r2SCAN gives La2NbO5 in P42/m, No. 84 an enthalpy of formation of -3.42 eV per atom.
r2SCAN gives HfZrZn3 in Cmcm, No. 63 an enthalpy of formation of -0.29 eV per atom.
r²SCAN+rVV10 gives Rb2AgCdCl5 in Cmc21, No. 36 an enthalpy of formation of -1.65 eV per atom.
PBE0 predicts that buetschliite (K2Ca(CO3)2) has an enthalpy of formation of -2.09 eV per atom.
HSE06 gives BaSrBiAsO6 in R3 an enthalpy of formation of -1.93 eV per atom.
HSE06 predicts that PdSn2 in I41/acd, No. 142 has an enthalpy of formation of -0.44 eV per atom. In the lab, PdSn2 (I41/acd) shows a formation enthalpy of -150 kJ/mol (at 300 K, by direct drop calorimetry).
r2SCAN predicts that Ca3Fe2Cu2As4 in Pm, No. 6 has an enthalpy of formation of -0.68 eV per atom.
r2SCAN predicts that Sc9In3N2 in P-3m1 has an enthalpy of formation of -0.99 eV per atom.
r2SCAN predicts that BaSrReN3 in P63/mmc, No. 194 has an enthalpy of formation of -0.96 eV per atom.
r²SCAN+rVV10 gives Rb2KCd2Cl7 in I4/mmm, No. 139 an enthalpy of formation of -1.88 eV per atom.
r²SCAN+rVV10 gives Ca3ZnO in R-3c, No. 167 an enthalpy of formation of -1.36 eV per atom.
r2SCAN gives Li2HgBr4 in Aem2, No. 39 an enthalpy of formation of -1.30 eV per atom.